Computed values

We ran r²SCAN on Y3Al3Sn2 (Cmcm) (remark: metallic, and in good metals electrons carry most of the heat) and found that its K/μ is 1.67, its longitudinal sound velocity is 4.99 km s⁻¹, its sound velocity vT (shear mode) is 2.88 km s⁻¹, its average sound velocity is 3.20 km s⁻¹, its characteristic Debye temperature Θ is 332 K and its minimum lattice thermal conductivity κ_min is 0.73 W/mK.
We ran r²SCAN on Ca2LaMg2In2 (R-3m) and found that its interband ε2 at 0.5 eV is 25, its interband ε2 at 0.75 eV is 32, its interband ε2 at 1 eV is 35, its interband ε2 at 1.25 eV is 21, its interband ε2 at 1.5 eV is 22 and its interband ε2 at 2 eV is 18.
When a Vac_Zn⁰ center in MgZn₂O₃ (#9) (site 4a at 0.0 0.25 0.5, Zn-rich) is calculated with r²SCAN, the unrelaxed defect formation energy is 7.00 eV and the change in total magnetic moment is 2 μ_B.
When BaAu₂SnS₂Se₂ (#5) (on the lattice of BaAg2SnS2Se2) is calculated with r²SCAN, the lowest ω_opt(Γ) (< 0 if imaginary) is 37.46 1/cm.
We ran r²SCAN on Zr₂Ti₃Ge₄ (#14) and found that its second-order elastic constant C46 is -4.5 GPa.
We ran r²SCAN on Mg6Ni16As7 (Fm-3m) and found that its 3d-projected local density of states at the Fermi level per eV per nickel atom is 0.48, its 4s-projected local density of states at the Fermi level per eV per arsenic atom is 0.054 and its 4p-projected local density of states at the Fermi level per eV per arsenic atom is 0.29.
When a Hᵢ center in 1:2 ordered perovskite Ba₃MgTa₂O₉ is calculated with r2SCAN with HSE06 band edges, the (+/-) defect level above the top of the valence band is 4.18 eV and the (+/-) defect level below the bottom of the conduction band is 0.67 eV.
When PdO₂ (#164) is calculated with r2SCAN+rVV10 shifted to the HSE06 gap, the theoretical E_onset − Eg is 0.42 eV, the optical absorption edge at 10 μm⁻¹ (direct transitions only) is 3.02 eV, the direct absorption coefficient at 589 nm is 0.00 per μm and the ideal solar conversion efficiency of a 0.5 micron thick PV cell without phonon-assisted absorption is 5.0 %.
When calcite (CaCO₃) is calculated with r²SCAN (remark: without LO-TO splitting), the top zone-centre optical mode is 1444 1/cm. Measurements on CaCO3 (calcite, R-3c) find a highest zone-centre phonon of 1440 cm⁻¹ (powder, film, micro-Raman).
When Fe₂Pd₇Pt₂ (#2) is calculated with r²SCAN, the bulk modulus is 196 GPa.
When a Si_N center in β-Ca₃N₂ is calculated with r2SCAN with HSE06 band edges, the number of unpaired electrons per defect of charge +1 is 2, the number of unpaired electrons per defect of charge 0 is 1 and the number of unpaired electrons per defect of charge -1 is 0.00.
When rock-salt InP (Fm-3m) (+1.6% uniaxial strain along [110]) is calculated with HSE03, the theoretical band gap is 0.00 eV. Experiment gives unstrained InP (phase not stated) a band gap of 1.35 eV (direct, approximate).
We ran r²SCAN on BiSc₆O₁₂ (#148) and found that its average phonon frequency of the Bi atoms is 151 1/cm, its average phonon frequency of the Sc atoms is 239 1/cm and its average phonon frequency of the O atoms is 402 1/cm.
We ran r²SCAN on the BaGe₃(101̄1) surface (#194) (terminated by 2 Ge, with Ba beneath) and found that its work function is 3.57 eV.
We ran r²SCAN on ordered Sr₀.₈Ca₀.₂O (#87) and found that its K/μ is 1.55, its longitudinal sound velocity is 6.18 km s⁻¹, its sound velocity vT (shear mode) is 3.64 km s⁻¹, its average sound velocity is 4.03 km s⁻¹, its characteristic Debye temperature Θ is 471 K and its minimum lattice thermal conductivity κ_min is 1.2 W/mK.
When LuRhAl (#62) is calculated with r²SCAN, the 5d-projected local density of states at the Fermi level per eV per lutetium atom is 0.54, the 4f-projected local density of states at the Fermi level per eV per lutetium atom is 0.004, the 4d-projected local density of states at the Fermi level per eV per rhodium atom is 0.33 and the 3p-projected local density of states at the Fermi level per eV per aluminum atom is 0.43.
We ran r²SCAN on Cu2ScSe3 (C2/m) and found that its second-order elastic constant C11 is 92.3 GPa, its second-order elastic constant C12 is 32.6 GPa, its second-order elastic constant C13 is 38.8 GPa, its second-order elastic constant C22 is 83.0 GPa, its second-order elastic constant C23 is 30.5 GPa and its second-order elastic constant C33 is 67.4 GPa.
We ran r2SCAN+U on Li4Ni3Fe3W2O16 (Cm) and found that its maximum local moment m_max is 3.89 μ_B, its saturation magnetization is 0.16 T and its energy of the lowest non-ferromagnetic order relative to the ferromagnetic state is -18 meV per magnetic atom.
We ran r2SCAN+rVV10 on 50La₂O₃·37Nb₂O₅·13Ta₂O₅ glass (remark: a learned potential made the glass) and found that its dens. is 6.02 g/cm3.
We ran r²SCAN on Y₂Pd₃AuGe₄ (#115) and found that its density of states at the Fermi level is 0.37 per eV per atom.
When LaIr₂SnP (#129) is calculated with r²SCAN, the ħω_p is 3.45 eV, the Fermi velocity vF (rms) is 5.00 ×10⁵ m/s, the ρ·λ is 21.5 ×10⁻¹⁶ Ω m², the minimum plasma frequency is 2.38 eV, the max. plasma freq. is 3.88 eV and the ρ0λ along the best axis is 17.4 ×10⁻¹⁶ Ω m².
When Sr2GaUO6 (P21/c) is calculated with r2SCAN+U, the minimum gallium–oxygen bond distance d_min is 2.00 angstrom, the minimum uranium–oxygen bond distance d_min is 2.14 angstrom and the minimum strontium–oxygen bond distance d_min is 2.55 angstrom.
When Ba₅SrTi₄O₁₄ (#38) (at 1.5 GPa) is calculated with rigid-ion Morse (force field), the volume per atom is 13.9 Å³ per atom.
When LaPtCrO₆ (#163) is calculated with r2SCAN shifted to the HSE06 gap, the ordinary refractive index at 589 nm is 1.63 and the refractive index along the c axis at 589 nm is 2.23.